First-principles data

1. RuSi4P4 in P1, Ge on P's site, site 1a at 0.34 0.23 0.76, in the growth that favours it most: r²SCAN with HSE06 band edges formation energy with Fermi level at valence band top (charge -1) 2.05 eV
2. orthorhombic In4NiNd in Cmcm: r2SCAN volume 22.4 Å³/atom
3. tetragonal RhRuTiSc in P4mm: r2SCAN field gradient Vzz (Sc) -0.19 ×10²¹ V/m², field gradient's asymmetry (Sc) 0.00, quadrupole coupling size (Sc) 1.01 MHz, highest NQR line (Sc) 0.217 MHz, field gradient Vzz (Ti) 0.21 ×10²¹ V/m², field gradient's asymmetry (Ti) 0.00
4. monoclinic Np2TlF8 in C2/m: r²SCAN+U formation energy -3.68 eV/atom
5. α-lithium metagallate: r2SCAN gap slope with pressure 51.7 meV/GPa, computed gap slope with log volume -6.98 eV, computed least direct gap slope with log volume -7.61 eV, hydrostatic bulk modulus 135 GPa
6. SrIn2O4 in Pnma: SCAN volume 13.2 Å³/atom [experiment: volume 13.10 Å³/atom (diffraction)]
7. orthorhombic Cu6Ca3As5 in Pmmn: r2SCAN volume 17.5 Å³/atom
8. tetragonal AlZn2MgBa in I-4m2: r2SCAN field gradient Vzz (Al) -0.18 ×10²¹ V/m², field gradient's asymmetry (Al) 0.00, quadrupole coupling size (Al) 0.625 MHz, highest NQR line (Al) 0.187 MHz